Simulation summary

Task: estimate the DFT (r2SCAN) result for CaI2 (P42/mnm).
Answer: V/N 42.8 Å³/atom

Task: estimate the DFT (r2SCAN) result for β′-MoO3 (P21/c).
Answer: V/N 13.4 Å³/atom
In the lab, it shows a volume of 13.34 Å³/atom (diffraction).

Task: estimate the DFT-PBEsol result for K2InCoO4 (Cm).
Answer: V/N 18.5 Å³/atom

Q: What does DFT (r2SCAN) give for Ca2MgCu (Cmcm)?
A: The V/N is 27.0 Å³/atom.

Task: estimate the PET-OMAD-S (machine-learned potential) result for SrAl4 (I4/mmm).
Answer: V/N 21.7 Å³/atom

Task: estimate the optPBE-vdW result for RuCuBi2O6 (R3) (at 2 GPa) (remark: not the ground state).
Answer: V/N 12.9 Å³/atom

Q: What does r2SCAN+rVV10 give for C6H16F2N4O2 (P1)?
A: The V/N is 7.8 Å³/atom.
Experiment gives it a volume of 8.15 Å³/atom (293 K, diffraction).

Task: estimate the DFT (r2SCAN) result for Ba3HfTi2N6 (P4/nmm).
Answer: V/N 16.6 Å³/atom

Task: estimate the DFT (r2SCAN) result for PaZrCo (P4/mbm).
Answer: V/N 18.9 Å³/atom

Task: estimate the DFT (r2SCAN) result for HfAu4 (I4/m).
Answer: V/N 17.8 Å³/atom

Q: What does DFT (r2SCAN) give for SrO2 (Pnma) (ε_biax = +1% in the (010) plane)?
A: The V/N is 17.7 Å³/atom.
When unstrained SrO2 (I4/mmm) is measured, the volume is 13.76 Å³/atom (diffraction).

Q: What does DFT (r2SCAN) give for Pd12SnBi3 (P4/mmm)?
A: The V/N is 16.9 Å³/atom.